First-principles data

We ran PBEsol+DMFT on rhombohedral trinickel carbide (Ni3C) and found that its electronic heat capacity coefficient is 8.280 mJ/(mol K²).
When V6IrCo in I4/mmm, No. 139 is calculated with PBEsol+DMFT, the electronic heat capacity coefficient is 33.432 mJ/(mol K²).
When SrCu3Ga2 in Cmcm, No. 63 is calculated with r²SCAN, the E_hull is 43 meV/atom, the cohesive energy (E_coh) is 3.45 eV/atom, the density of states at the Fermi level is 0.42 per eV per atom, the γ_bare is 5.94 mJ/(mol K²) and the calculated density is 6.59 g/cm^3.
When Ag2SnCl6 in R-3, No. 148 is calculated with r2SCAN+rVV10, the constant-volume heat capacity at 50 K is 88.2 J/(mol K), the constant-volume heat capacity at 100 K is 152.1 J/(mol K), the constant-volume heat capacity at 200 K is 198.9 J/(mol K), the constant-volume heat capacity at 298 K is 212.4 J/(mol K), the constant-volume heat capacity at 600 K is 221.4 J/(mol K) and the constant-volume heat capacity at 1000 K is 223.2 J/(mol K).
When Ca3Cu2Ge4 in C2/m, No. 12 is calculated with r²SCAN, the E_hull is 3 meV/atom, the cohesive energy (E_coh) is 3.85 eV/atom, the density of states at the Fermi level is 0.37 per eV per atom, the γ_bare is 7.83 mJ/(mol K²) and the calculated density is 4.67 g/cm^3.
We ran r²SCAN on Ta4MnSi in P4/mcc and found that its E_hull is 92 meV/atom, its cohesive energy (E_coh) is 6.89 eV/atom, its density of states at the Fermi level is 0.79 per eV per atom, its γ_bare is 11.10 mJ/(mol K²), its calculated density is 13.76 g/cm^3 and its formation energy per atom including spin-orbit coupling is -0.284 eV/atom.
We ran r²SCAN on Mg8Ir2Bi3 in Cmmm, No. 65 and found that its E_hull is 125 meV/atom, its cohesive energy (E_coh) is 2.90 eV/atom, its density of states at the Fermi level is 0.34 per eV per atom, its γ_bare is 10.3 mJ/(mol K²), its calculated density is 6.71 g/cm^3 and its formation energy per atom including spin-orbit coupling is -0.197 eV/atom.
When SnSi5C6 in Pmm2, No. 25 is calculated with PET-OMAD-S (machine-learned potential), the lowest optical phonon frequency at Γ (imaginary shown as negative) is 131.9 cm-1, the isotropically averaged linear thermal expansion coefficient (TEC) at 300 K is 2.787 ppm/°C, the Grüneisen parameter at 300 K is 0.752, the isobaric heat capacity Cp at T = 300 K is 176.5 J/(mol K) and the S(298.15 K) is 131.4 J/(mol K).
When B2PN in R3m, No. 160 is calculated with GGA-PBEsol, the S(298.15 K) is 31.280 J/(mol K).
We ran r²SCAN on Ta6CrAl in Pm-3, No. 200 and found that its E_hull is 56 meV/atom, its cohesive energy (E_coh) is 6.92 eV/atom, its density of states at the Fermi level is 0.70 per eV per atom, its γ_bare is 13.20 mJ/(mol K²), its calculated density is 14.08 g/cm^3 and its formation energy per atom including spin-orbit coupling is -0.066 eV/atom.
We ran PBEsol+DMFT on TaV2 in Cmmm, No. 65 (+0.8% [100] uniaxial strain) and found that its electronic heat capacity coefficient is 15.585 mJ/(mol K²).
When protactinium mononitride (PaN) in Fm-3m, No. 225 is calculated with r²SCAN, the E_hull is 0.0 meV/atom, the cohesive energy (E_coh) is 7.37 eV/atom, the density of states at the Fermi level is 0.55 per eV per atom, the γ_bare is 2.60 mJ/(mol K²), the calculated density is 13.46 g/cm^3 and the formation energy per atom including spin-orbit coupling is -1.805 eV/atom.
When SrNiZn in P-6m2, No. 187 is calculated with r²SCAN, the E_hull is 76 meV/atom, the cohesive energy (E_coh) is 2.76 eV/atom, the density of states at the Fermi level is 0.48 per eV per atom, the γ_bare is 3.39 mJ/(mol K²) and the calculated density is 5.27 g/cm^3.
We ran r²SCAN on AgAlSiS4 in I-4, No. 82 and found that its lowest optical phonon frequency at Γ (imaginary shown as negative) is 66.36 cm-1, its isotropically averaged linear thermal expansion coefficient (TEC) at 300 K is 9.664 ppm/°C, its Grüneisen parameter at 300 K is 0.769, its isobaric heat capacity Cp at T = 300 K is 149.38 J/(mol K) and its S(298.15 K) is 189.98 J/(mol K).
We ran r²SCAN on NbNi15Sn4 in P4/mmm, No. 123 and found that its E_hull is 0.0 meV/atom, its cohesive energy (E_coh) is 4.63 eV/atom, its density of states at the Fermi level is 0.20 per eV per atom, its γ_bare is 9.6 mJ/(mol K²), its calculated density is 9.67 g/cm^3 and its formation energy per atom including spin-orbit coupling is -0.165 eV/atom.
When NiI2F2 in Cmmm, No. 65 is calculated with r2SCAN+U+rVV10, the E_hull is 492 meV/atom, the density of states at the Fermi level is 0.57 per eV per atom, the γ_bare is 6.75 mJ/(mol K²), the calculated density is 5.93 g/cm^3 and the formation energy per atom including spin-orbit coupling is -0.896 eV/atom.
When kotulskite (palladium monotelluride) (PdTe) is calculated with PBEsol+DMFT, the electronic heat capacity coefficient is 2.736 mJ/(mol K²). When it is measured, the Sommerfeld coefficient is 6.3 mJ/(mol K²) (below 10 K, from the heat capacity, on a polycrystal).
When BaVO2(PO4) in P21/c is calculated with r²SCAN, the S_vib(50 K) is 16.2 J/(mol K), the S_vib(100 K) is 49.5 J/(mol K), the S_vib(200 K) is 116.1 J/(mol K), the S_vib(298 K) is 171.0 J/(mol K), the S_vib(600 K) is 296.1 J/(mol K) and the S_vib(1000 K) is 401.4 J/(mol K).
When BeAl2S4 in I-42m, No. 121 is calculated with r²SCAN, the S_vib(50 K) is 7.0 J/(mol K), the S_vib(100 K) is 32.9 J/(mol K), the S_vib(200 K) is 91.7 J/(mol K), the S_vib(298 K) is 142.8 J/(mol K), the S_vib(600 K) is 251.3 J/(mol K) and the S_vib(1000 K) is 337.4 J/(mol K).
We ran PBEsol+DMFT on CoAl4 in I4/mmm (+3.38% shear strain between [110] and [001]) and found that its electronic heat capacity coefficient is 5.910 mJ/(mol K²).
We ran r²SCAN on YMoN3 in Cmcm, No. 63 and found that its S_vib(50 K) is 5.0 J/(mol K), its S_vib(100 K) is 21.5 J/(mol K), its S_vib(200 K) is 59.0 J/(mol K), its S_vib(298 K) is 92.0 J/(mol K), its S_vib(600 K) is 165.0 J/(mol K) and its S_vib(1000 K) is 225.0 J/(mol K).
When CeDyHo2N4 in P2/m, No. 10 is calculated with r²SCAN, the E_hull is 17 meV/atom, the density of states at the Fermi level is 0.42 per eV per atom, the γ_bare is 8.00 mJ/(mol K²), the calculated density is 9.64 g/cm^3 and the net magnetization M excluding the 4f moments of dysprosium and holmium is 0.00 μB per formula unit.
We ran r2SCAN, quasi-harmonic to first order, at constant pressure, with the electrons' part, if any on LaLuTiO5 in Pnma, No. 62 and found that its r2SCAN isobaric heat capacity at 300 K is 159.2 J/(mol K).
We ran r²SCAN on La2RuIr3Ge4 in P-4m2, No. 115 and found that its E_hull is 14 meV/atom, its cohesive energy (E_coh) is 5.94 eV/atom, its density of states at the Fermi level is 0.48 per eV per atom, its γ_bare is 11.3 mJ/(mol K²), its calculated density is 11.07 g/cm^3 and its formation energy per atom including spin-orbit coupling is -0.828 eV/atom.
When Zr3Ir2CuAl3 in P-62m is calculated with r²SCAN, the E_hull is 43 meV/atom, the cohesive energy (E_coh) is 5.93 eV/atom, the density of states at the Fermi level is 0.34 per eV per atom, the γ_bare is 7.29 mJ/(mol K²), the calculated density is 8.67 g/cm^3 and the formation energy per atom including spin-orbit coupling is -0.821 eV/atom.
When Pt5P2 in C2/c, No. 15 is calculated with r²SCAN, the E_hull is 0.0 meV/atom, the cohesive energy (E_coh) is 5.47 eV/atom, the density of states at the Fermi level is 0.40 per eV per atom, the γ_bare is 6.51 mJ/(mol K²), the calculated density is 15.91 g/cm^3 and the formation energy per atom including spin-orbit coupling is -0.413 eV/atom.
When MgMnSb in P4/nmm is calculated with r²SCAN, the E_hull is 34 meV/atom, the cohesive energy (E_coh) is 2.81 eV/atom, the density of states at the Fermi level is 0.34 per eV per atom, the γ_bare is 2.40 mJ/(mol K²), the calculated density is 5.34 g/cm^3 and the formation energy per atom including spin-orbit coupling is -0.311 eV/atom.
We ran r2SCAN+rVV10 on rhombohedral cesium trichlorogermanate (CsGeCl3) and found that its constant-volume heat capacity at 50 K is 67.5 J/(mol K), its constant-volume heat capacity at 100 K is 97.5 J/(mol K), its constant-volume heat capacity at 200 K is 115.5 J/(mol K), its constant-volume heat capacity at 298 K is 120.5 J/(mol K), its constant-volume heat capacity at 600 K is 123.5 J/(mol K) and its constant-volume heat capacity at 1000 K is 124.5 J/(mol K).
We ran PBEsol+DMFT on AgCuO2 in P2_1/c, No. 14 and found that its electronic heat capacity coefficient is 4.168 mJ/(mol K²).
We ran r2SCAN+rVV10 on BaCuSnSb in Cmcm, No. 63 and found that its E_hull is 31 meV/atom, its cohesive energy (E_coh) is 3.76 eV/atom, its density of states at the Fermi level is 0.37 per eV per atom, its γ_bare is 3.48 mJ/(mol K²), its calculated density is 6.79 g/cm^3 and its formation energy per atom including spin-orbit coupling is -0.606 eV/atom.
We ran r2SCAN+rVV10 on Ga4TeSe3 in P63mc and found that its constant-volume heat capacity at 50 K is 69.6 J/(mol K), its constant-volume heat capacity at 100 K is 132.8 J/(mol K), its constant-volume heat capacity at 200 K is 176.8 J/(mol K), its constant-volume heat capacity at 298 K is 188.8 J/(mol K), its constant-volume heat capacity at 600 K is 196.8 J/(mol K) and its constant-volume heat capacity at 1000 K is 198.4 J/(mol K).
We ran PBEsol+DMFT on WTiSi2 in Imm2, No. 44 and found that its electronic heat capacity coefficient is 3.520 mJ/(mol K²).